Calculated properties

| Formula | Symmetry | Case | Method | Remark | Result | lab value |
|---|---|---|---|---|---|---|
| AgCeGe | No. 186 | - | HISS | - | largest single-site spin moment (m_max) 0.999 Bohr magnetons | ordered moment 1.6 μB (for Ce, neutron powder diffraction) |
| Ag2B2MnO6 | No. 148 | - | r2SCAN+U | - | stiffness matrix element C11 257 GPa; stiffness matrix element C12 73.2 GPa; stiffness matrix element C13 95.0 GPa; stiffness matrix element C33 152 GPa; stiffness matrix element C44 16.7 GPa; stiffness matrix element C14 -14.1 GPa | - |
| BCa2Ge2Ir2 | No. 12 | Mössbauer signal from 193Ir nuclei | r²SCAN | - | isomer shift at Ir nuclei with respect to a metallic Ir absorber 0.72 mm/s | - |
| MoO4Sr | No. 14 | point defect H_i | r2SCAN with HSE06 band edges | - | number of unpaired electrons in the +1 charge state 0.00; number of unpaired electrons in the 0 charge state 1; number of unpaired electrons in the -1 charge state 0.00 | - |
| RbLuSe2 | R-3m | holes | HSE06+SOC | - | Seebeck coefficient at 600 K and a carrier concentration of 1e+18 cm⁻³ 538 uV/K; Seebeck coefficient at 600 K and a carrier concentration of 1e+19 cm⁻³ 342 uV/K; Seebeck coefficient at 600 K and a carrier concentration of 1e+20 cm⁻³ 164 uV/K; Seebeck coefficient at 600 K and a carrier concentration of 1e+21 cm⁻³ 60 uV/K | - |
| Ag2As4Sr3 | No. 12 | - | r2SCAN+rVV10 | - | bulk modulus B0 52 GPa | - |
| Sr5AgIn4 | P4/mmm | - | r²SCAN | - | imaginary part of the dielectric constant due to interband transitions at 3 eV 6.2; imaginary part of the dielectric constant due to interband transitions at 5 eV 4.0 | - |
| RhSi | No. 62 | - | the RPA on formation and cohesion (on r2SCAN's orbitals) | - | cohesive energy in the random-phase approximation 5.83 eV/atom; formation energy in the random phase approximation -0.77 eV/atom | RhSi (P213): formation enthalpy -122.17 kJ/mol |
| In(110) [I4/mmm] on a ZrS3(001) [P2_1/m] substrate | - | - | r2SCAN+rVV10 with HSE06 band edges | this method failed a lab check: a barrier's change between two metals on one substrate | barrier height ΦBn 0.490 eV; barrier height ΦBp 1.48 eV | - |
| BiBrSe | No. 156 | 2D form, 2 layers | rVV10 | - | cleaving energy 0.34 J/m² | - |
| As2Fe2O9Rb2 | No. 62 | - | r2SCAN+U | - | 4p orbital population per Rb atom (occupied states) 6.0; centre of gravity of the occupied Rb 4p states with respect to the top of the valence band -9.13 eV; 3d orbital population per Fe atom (occupied states) 5.6; centre of gravity of the occupied Fe 3d states with respect to the top of the valence band -6.06 eV; 4s orbital population per As atom (occupied states) 0.5; centre of gravity of the occupied As 4s states with respect to the top of the valence band -9.06 eV | - |
| YScCSe | R3m | (11-20) surface, 7.1 Å film | PET-OMat-S (machine-learned potential) | - | E_surf 1.12 J/m² | - |
| GaIn2STe2 | No. 99 | at 3 GPa | TM | - | power reflection coefficient at 589 nm 39.09 %; 589 nm refractive index 2.942; extinction coefficient k at 589 nm 1.944; 193 nm refractive index 1.001; extinction coefficient k at 193 nm 2.196 | - |
| Na2MgHfTe4 | P2/m | - | LDA | - | mean atomic volume 27.1 Å³ per atom | - |
| IrPdB | P21/m | - | r²SCAN | metallic, and in good metals electrons carry most of the heat | K/G 3.85; longitudinal sound velocity 4.60 km/s; shear sound velocity 2.02 km/s; Debye velocity 2.28 km/s; TD 293 K; minimum lattice thermal conductivity 0.89 W/(m K) | - |
| TiVMnCo | F-43m | - | r²SCAN | - | mean atomic volume 12.4 Å³ per atom | - |
| HfO4Zr | No. 7 | F_O-V_Hf complex, an ordered alloy | PBE0 | F_O–v_Hf(+1) can rearrange into a lower defect; the host may rearrange around F_O–v_Hf(+1); F_O–v_Hf can rearrange into a lower defect; v_Hf(0) can rearrange into a lower defect; the host may rearrange around v_Hf(0); v_Hf can rearrange into a lower defect | binding energy (F_O^+ + V_Hf^0 → (F_O-V_Hf)^+, positive means attraction) 0.52 eV | - |
| rhombohedral BaBiO3 | - | - | PBEsol | - | mean atomic volume 16.4 Å³ per atom | volume 16.58 Å³/atom (diffraction) |
| Ag2ZnSnS4 | I-42m | - | WC | - | theoretical energy band gap 0.16 eV | - |
| C15H18O7 | No. 4 | - | r2SCAN+rVV10 | - | formation energy per atom -0.37 eV/atom | - |
| AsBaFMn | No. 129 | at 300 K | r²SCAN | - | third-order force as a percentage of the second-order force for classical thermal displacements 21; % of heat-carrying phonon scattering from 4ph processes 7; percentage contribution of tunneling to thermal conductivity 1 | - |
| NdS6Y3 | No. 11 | - | SOGGA | - | largest single-site spin moment (m_max) 2.898 Bohr magnetons | - |
| CsYP2Se6 | P312 | - | DD-r2SCANH with spin-orbit coupling | - | theoretical energy band gap 3.87 eV | - |
| CuAg4 | C2/m | - | r²SCAN | - | average Cu Bader charge 0.08 e; average Ag Bader charge -0.02 e | - |